Simulation summary

Ba6 In1 Pt2 [No. 12] was studied in r2SCAN, where its energy above hull equals 51 meV/atom, its cohesive energy equals 3.46 eV/atom, its states at Fermi level equals 0.72 per eV per atom, its unenhanced Sommerfeld coefficient equals 15.39 mJ/(mol K²), its density equals 6.20 g/cm³ and its formation energy with spin-orbit coupling equals -0.554 eV/atom.
Within r²SCAN+rVV10, PdRh3Se8 [C2/m] is found to have an energy above hull of 48 meV/atom, a cohesive energy of 4.06 eV/atom, a states at Fermi level of 0.48 per eV per atom, an unenhanced Sommerfeld coefficient of 13.4 mJ/(mol K²) and a density of 7.43 g/cm³.
Ga2 In1 Mg1 [No. 123] was studied in r2SCAN, where its energy above hull equals 92 meV/atom, its cohesive energy equals 2.47 eV/atom, its states at Fermi level equals 0.35 per eV per atom, its unenhanced Sommerfeld coefficient equals 3.32 mJ/(mol K²) and its density equals 5.77 g/cm³.
Within r2SCAN, Pd5 Pt4 Zn4 [No. 87] is found to have an energy above hull of 32 meV/atom, a cohesive energy of 4.19 eV/atom, a states at Fermi level of 0.54 per eV per atom, an unenhanced Sommerfeld coefficient of 16.6 mJ/(mol K²), a density of 13.89 g/cm³ and a formation energy with spin-orbit coupling of -0.397 eV/atom.
Within r²SCAN+rVV10, Cr1 Np1 Rb2 Se4 [No. 10] is found to have an energy above hull of 72 meV/atom, a cohesive energy of 4.02 eV/atom, a states at Fermi level of 0.24 per eV per atom, an unenhanced Sommerfeld coefficient of 4.56 mJ/(mol K²), a density of 5.68 g/cm³ and a formation energy with spin-orbit coupling of -1.358 eV/atom.
Within r2SCAN, Ag6 Ge2 Y1 [No. 123] is found to have an energy above hull of 50 meV/atom, a cohesive energy of 3.42 eV/atom, a states at Fermi level of 0.31 per eV per atom, an unenhanced Sommerfeld coefficient of 6.57 mJ/(mol K²) and a density of 8.72 g/cm³.
Within r2SCAN, P3 V4 [No. 63] is found to have an energy above hull of 0.0 meV/atom, a cohesive energy of 5.06 eV/atom, a states at Fermi level of 0.57 per eV per atom, an unenhanced Sommerfeld coefficient of 9.31 mJ/(mol K²) and a density of 5.33 g/cm³.
Within r2SCAN, Hf2 Ni3 Sc1 [No. 123] is found to have an energy above hull of 62 meV/atom, a cohesive energy of 5.55 eV/atom, a states at Fermi level of 0.66 per eV per atom, an unenhanced Sommerfeld coefficient of 9.30 mJ/(mol K²), a density of 10.04 g/cm³ and a formation energy with spin-orbit coupling of -0.436 eV/atom.
Ge1 Te3 Y4 [No. 139] was studied in r²SCAN+rVV10, where its energy above hull equals 35 meV/atom, its cohesive energy equals 5.13 eV/atom, its states at Fermi level equals 0.37 per eV per atom, its unenhanced Sommerfeld coefficient equals 7.04 mJ/(mol K²), its density equals 5.98 g/cm³ and its formation energy with spin-orbit coupling equals -1.502 eV/atom.
Cu1 Hf3 Pd2 Zn3 [No. 189] was studied in r2SCAN, where its energy above hull equals 9 meV/atom, its cohesive energy equals 4.42 eV/atom, its states at Fermi level equals 0.69 per eV per atom, its unenhanced Sommerfeld coefficient equals 14.67 mJ/(mol K²), its density equals 11.28 g/cm³ and its formation energy with spin-orbit coupling equals -0.466 eV/atom.
Ag5BiSe5 [C2/m] was studied in r2SCAN, where its energy above hull equals 82 meV/atom, its cohesive energy equals 2.77 eV/atom, its states at Fermi level equals 0.37 per eV per atom, its unenhanced Sommerfeld coefficient equals 9.6 mJ/(mol K²), its density equals 7.37 g/cm³ and its formation energy with spin-orbit coupling equals -0.087 eV/atom.
Within r2SCAN, Al6 Ga1 Sc1 [No. 65] is found to have an energy above hull of 115 meV/atom, a cohesive energy of 3.68 eV/atom, a states at Fermi level of 0.35 per eV per atom, an unenhanced Sommerfeld coefficient of 6.64 mJ/(mol K²) and a density of 3.39 g/cm³.
Within r2SCAN, Mn3NiPd4 [Fmmm] is found to have an energy above hull of 54 meV/atom, a cohesive energy of 4.24 eV/atom, a states at Fermi level of 0.45 per eV per atom, an unenhanced Sommerfeld coefficient of 8.48 mJ/(mol K²) and a density of 9.44 g/cm³.
Rh1 Ru3 Si4 Y2 [No. 115] was studied in r2SCAN, where its energy above hull equals 0.0 meV/atom, its cohesive energy equals 6.16 eV/atom, its states at Fermi level equals 0.38 per eV per atom, its unenhanced Sommerfeld coefficient equals 9.0 mJ/(mol K²) and its density equals 7.02 g/cm³.
Cr1 Mn3 N1 [No. 31] was studied in r2SCAN, where its energy above hull equals 92 meV/atom, its cohesive energy equals 3.85 eV/atom, its states at Fermi level equals 0.55 per eV per atom, its unenhanced Sommerfeld coefficient equals 6.50 mJ/(mol K²) and its density equals 6.18 g/cm³.
Within r²SCAN+rVV10, Au2 Bi4 Rh1 [No. 12] is found to have an energy above hull of 83 meV/atom, a cohesive energy of 3.40 eV/atom, a states at Fermi level of 0.48 per eV per atom, an unenhanced Sommerfeld coefficient of 7.98 mJ/(mol K²), a density of 12.81 g/cm³ and a formation energy with spin-orbit coupling of 0.035 eV/atom.
Within r2SCAN, Cr1 Hf2 Si2 [No. 127] is found to have an energy above hull of 64 meV/atom, a cohesive energy of 5.75 eV/atom, a states at Fermi level of 0.60 per eV per atom, an unenhanced Sommerfeld coefficient of 7.05 mJ/(mol K²), a density of 9.39 g/cm³ and a formation energy with spin-orbit coupling of -0.641 eV/atom.
Within r2SCAN, YSc4In5 [P4/mmm] is found to have an energy above hull of 15 meV/atom, a cohesive energy of 3.78 eV/atom, a states at Fermi level of 0.57 per eV per atom, an unenhanced Sommerfeld coefficient of 13.4 mJ/(mol K²) and a density of 6.07 g/cm³.
Within r2SCAN, Li3PuAs2 [P-3m1] is found to have an energy above hull of 0.0 meV/atom, a cohesive energy of 3.33 eV/atom, a states at Fermi level of 0.09 per eV per atom, an unenhanced Sommerfeld coefficient of 1.32 mJ/(mol K²), a density of 6.32 g/cm³ and a formation energy with spin-orbit coupling of -1.031 eV/atom.
Ge1 Ni1 Y1 [No. 62] was studied in r2SCAN, where its energy above hull equals 0.0 meV/atom, its cohesive energy equals 5.05 eV/atom, its states at Fermi level equals 0.54 per eV per atom, its unenhanced Sommerfeld coefficient equals 3.78 mJ/(mol K²) and its density equals 6.91 g/cm³.
B6 Lu2 Re1 [No. 55] was studied in r2SCAN, where its energy above hull equals 0.0 meV/atom, its cohesive energy equals 6.67 eV/atom, its states at Fermi level equals 0.19 per eV per atom, its unenhanced Sommerfeld coefficient equals 3.96 mJ/(mol K²), its density equals 10.79 g/cm³ and its formation energy with spin-orbit coupling equals -0.742 eV/atom.
Al9 Co2 Sr1 [No. 191] was studied in r2SCAN, where its energy above hull equals 0.0 meV/atom, its cohesive energy equals 4.03 eV/atom, its states at Fermi level equals 0.13 per eV per atom, its unenhanced Sommerfeld coefficient equals 3.6 mJ/(mol K²) and its density equals 3.58 g/cm³. Experimentally, Al9 Co2 Sr1 (P6/mmm) has a Sommerfeld coefficient of 4.99 mJ/(mol K²) (at low temperatures, from the heat capacity, on single crystals) and a density of 3.49 g/cm³ (single crystal, measured density).
Within r2SCAN, B1 Ca1 Pt4 [No. 191] is found to have an energy above hull of 22 meV/atom, a cohesive energy of 5.88 eV/atom, a states at Fermi level of 0.44 per eV per atom, an unenhanced Sommerfeld coefficient of 6.24 mJ/(mol K²), a density of 14.2 g/cm³ and a formation energy with spin-orbit coupling of -0.687 eV/atom.
Within r2SCAN, PtZn2Ga [C2/m] is found to have an energy above hull of 67 meV/atom, a cohesive energy of 3.27 eV/atom, a states at Fermi level of 0.23 per eV per atom, an unenhanced Sommerfeld coefficient of 2.12 mJ/(mol K²), a density of 10.59 g/cm³ and a formation energy with spin-orbit coupling of -0.389 eV/atom.